tin(IV) oxide (C2/m) | r2SCAN+rVV10 | net magnetic moment μ 0.00 μB per atom
MgAu2 intermetallic (Fd-3m) | PBEsol | computed VBM–CBM gap 0.00 eV
Mg4Tl3Ag (Im-3m) | PBEsol | density of states within about 0.4 eV of the Fermi energy 0.350 states/eV per atom | G_Hill 7.16 GPa | polycrystalline Young's modulus (Hill) 20.42 GPa | highest zone-center phonon frequency of the computed cell 213.9 cm-1 | alloy formation enthalpy from the Pm-3m parent compounds MgTl and MgAg 46.38 meV/atom | isotropic Poisson ratio (VRH) 0.426
HfSSe (P3m1), uniaxially strained by -4.5% along [0001], zero transverse strain | HSE06@PBE | computed lowest direct bandgap 2.310 eV
BaPtBi intermetallic (P63/mmc) | PBEsol | net magnetic moment μ 0.00 μB per atom
body-centered cubic elemental sodium, [110], [001] shear strain component = +4.5% | EAM (force field) | energy difference ΔE with respect to the unstrained lattice 1.399 meV/atom | shear stress component 0.254 GPa
CaMnN2 (R-3m) | r2SCAN+rVV10 | net magnetic moment μ 0.00 μB per atom
lanthanum rhodium phosphide LaRhP (I-4m2) | PBE | theoretical density 7.27 g cm⁻³ | ΔE vs. competing phases 183 meV/atom | cohesive energy (E_coh) 5.57 eV per atom | density of states at the Fermi energy 0.68 per eV per atom
strontium nitride iodide (R-3m) | HSE06 | net magnetic moment μ 0.00 μB per atom
Gd3ZnAl intermetallic (P42nm) | PBE | theoretical density 7.18 g cm⁻³ | ΔE vs. competing phases 26 meV/atom | cohesive energy (E_coh) 3.41 eV per atom | density of states at the Fermi energy 1.29 per eV per atom
inverse perovskite InTi3C | PET-OMAD-S (machine-learned potential) (remark: without LO-TO splitting) | highest Γ-point phonon frequency 653 cm-1
iron orthovanadate (C2221) | r2SCAN+U | net magnetic moment μ 0.00 μB per atom
Nb2Mo2O11 (C2) | r2SCAN, of the electrons alone, at long wavelengths | optical birefringence 0.229 | RI 2.237
MgO host cell + 2 B + 1 H − 2 Mg (total charge +1, structure no. 517162) | Our DFT code (PBEsol) | net change in energy since the start -1.56 eV
InBN2 (P-4m2) | PET-OMat-S (machine-learned potential) | stiffness matrix element C44 112.4 GPa | isotropic Poisson ratio (VRH) 0.274 | vL (polycrystal) 7.355 km s⁻¹ | polycrystalline shear wave velocity 4.104 km s⁻¹ | θD^el 627.3 K
iron vanadium oxide Fe3V2O8 (C2/m) | r2SCAN | computed VBM–CBM gap 0.00 eV
fluorite-type cobalt disilicide (Fm-3m), P = 2 GPa | r2SCAN | density of states within about 0.2 eV of the Fermi energy 0.318 states/eV per atom | ⟨vF⟩ 7.907 10⁵ m/s | direction-averaged Drude plasma frequency 6.590 eV | (ρλ)_avg over directions 9.277 10⁻¹⁶ Ω m² [expt.: CoSi2 (Fm-3m) at ambient pressure: plasma energy 5.8 eV (optical)]
silver zinc bromide Ag2ZnBr4 (Fd-3m) | r2SCAN+rVV10, quasi-harmonic to first order | r2SCAN-calculated average linear thermal expansivity at T = 300 K 14.5 ppm/°C | mean linear CTE (300–1000 K, r2SCAN) 14.8 ppm/°C | mode-averaged Grüneisen parameter at 300 K calculated with the r²SCAN functional 1.24
cesium potassium chloride CsKCl2 (Cmcm) | HSE06 | computed lowest direct bandgap 5.734 eV
Mg2PdGa intermetallic (F-43m) | r2SCAN | energy width ΔE of the transparent range above the lowest plasmon resonance 0.00 eV | width of the hyperbolic energy window 0.00 eV | chroma C* 5 | L* 78 | CIELAB red–green component -4 | CIELAB b* -3
LiMgCuBe3 (R3m) | r2SCAN | mean atomic volume 11.5 A^3/atom
Pb3B2O6 (R-3c) | HSE06 | computed VBM–CBM gap 4.02 eV
MgGeTeO6 (P-31c) | HSE06 | computed VBM–CBM gap 4.77 eV
Zn-doped CuGaSe2 (10^19 cm⁻³) grown at 850 °C with an anion share of 1 and a Cu share of 1 | VASP (PBEsol) | acceptor transition level relative to the VBM 0.0408 eV | log10 of the compensating charge density in cm⁻³ 19.69 | thermodynamic supersaturation -0.641 eV
zirconium platinum germanide ZrPtGe (F-43m), (111)-plane biaxial strain: +2%, cell clamped out of plane | MACE-MPA-0 (machine-learned potential) | energy difference ΔE with respect to the unstrained lattice 17.35 meV/atom | average in-plane normal stress (+ tensile, − compressive) 6.632 GPa
hafnium zirconate (P21) | G0W0 from r2SCAN | smallest direct energy gap from single-shot GW with r²SCAN orbitals and eigenvalues 6.25 eV | difference between the direct and fundamental band gaps (G0W0 from r2SCAN) 0.16 eV
indium monoiodide (Pm-3m) | an independent-particle absorption spectrum (r2SCAN+rVV10, shifted to HSE06's gap) | birefringence Δn at 589 nm 0.000 | refractive index at 589 nm 3.21 | computed energy of the absorption threshold above the fundamental gap 0.44 eV
C49 titanium disilicide | LDA | mean atomic volume 13.6 A^3/atom [expt.: TiSi2 (Fddd): volume 14.14 Å³/atom (diffraction)]
Cs2Cu4ClF11 (C2) | HSE06 | largest atom-resolved magnetic moment 1.20 μ_B | net magnetization 0.00 T | energy of the lowest non-ferromagnetic order relative to the ferromagnetic state -42 meV per magnetic atom
lanthanum iron scandium oxide La2FeScO6 (P4/mmm), P = 5 GPa | PBE | mean atomic volume 12.1 A^3/atom
caesium tetrafluoroberyllate (Fd-3m) | PBE | mean atomic volume 20.3 A^3/atom
rubidium copper manganese fluoride Rb2CuMnF6 (I4/mmm) | r2SCAN+U | theoretical density 4.59 g cm⁻³ | ΔE vs. competing phases -2 meV/atom